Computed values

With PBEsol, we obtain for SnSb2 (space group P-3m1, #164) a formation energy of 0.01 eV/atom. Calculations on CsReCl4 (space group P4/mmm, #123) with HSE06 yield a calculated VBM–CBM gap of 2.76 eV. With r2SCAN+rVV10, we obtain for SrIr2Si2 (space group I4/mmm, #139) a formation energy of -0.95 eV/atom. With r2SCAN, we obtain for CsAgF3 (space group I4/mcm) a maximum local magnetic moment of 0.42 Bohr magnetons, a saturation magnetization of 0.00 T and a FM stabilisation energy against the most favourable competing order of -26 meV per magnetic atom. With MACE-MPA-0 (machine-learned potential), we obtain for beta-brass (CuZn) (space group Pm-3m, #221) (under biaxial strain of +2% in the (111) plane, other dimensions fixed) a lowest optical phonon frequency at Γ (imaginary shown as negative) of 162.8 cm-1. With r2SCAN+rVV10, we obtain for a two-dimensional structure of WPI (space group P6_3mc, #186) (2 monolayers) a cleavage energy E_cl of 1.07 J/m². When Ba2BiNbO6 (double perovskite, R-3) is measured, the smallest direct gap is 3.24 eV (film, UV-vis transmission and reflection). Calculations on Ba2BiNbO6 (space group R-3) with r2SCAN+rVV10 yield a calculated smallest valence-to-conduction band separation at the same k-point of 2.41 eV. In the lab, BN (cubic, F-43m) shows a hole mobility of 500 cm²/(V s) (300 K, p-type, acceptor concentration 5e18 cm-3). In the lab, BN (zincblende, F-43m) shows an electron mobility of 200 cm²/(V s) (n-type, highest achieved, donor density 6e16 cm-3). Calculations on BN (space group F-43m) (-3% uniaxial strain along [110]) with PBEsol on HSE06 bands + spin-orbit coupling yield a directionally averaged electron mobility at 300 K of 1370 cm²/(V s), a μ_e along the stress axis at 300 K of 1328 cm²/(V s), an average electron mobility perpendicular to the stress at 300 K of 1391 cm²/(V s), a μ_h (300 K, directional average) of 757.7 cm²/(V s), a 300 K mobility of holes in the loading direction of 1415 cm²/(V s) and an average hole mobility perpendicular to the stress at 300 K of 429.1 cm²/(V s). With r2SCAN, we obtain for Mn2Rh5AlB2 (space group P4/mbm, #127) a maximum local magnetic moment of 4.07 Bohr magnetons, a saturation magnetization of 0.00 T, an abs((N_↑ − N_↓)/(N_↑ + N_↓)) at E_F of 0.0 % and a FM stabilisation energy against the most favourable competing order of -80.6 meV per magnetic atom. With r2SCAN, we obtain for TlFeSe2 (space group C2/m) an electron density-of-states effective mass of 6.59 m₀, an electron effective mass in the lightest direction of 3.25 m₀, a largest principal value of the conduction-band effective mass tensor of 7.04 m₀, a vertical energy gap from the conduction band edge to the next band up of 0.07 eV, a hole DOS mass of 2.44 m₀ and a hole effective mass in the lightest direction of 0.93 m₀. Experiment gives PtAl (P213) a density of 12.8 g/cm³ (X-ray). With PBEsol, we obtain for B2 PtAl (space group Pm-3m, #221) a unit-cell parameter a of 3.061 Å, a mass density of 12.86 g/cm^3, a ⟨d_NN⟩ of 2.651 Å and a mean bond length at the Pt site for 8-fold coordination of 2.651 Å. In experiments on PbSnF4 (P4/nmm), the density is 6.57 g/cm³ (tetragonal, X-ray density). In experiments on PbSnF4 (fluorite, Fm-3m), the band gap is 3.5 eV (quenched to room temperature). With HSE06, we obtain for tetragonal lead tin tetrafluoride a calculated smallest valence-to-conduction band separation at the same k-point of 4.50 eV, a mass density of 6.44 g/cm^3 and a decomposition energy (negative if stable) of 29 meV/atom.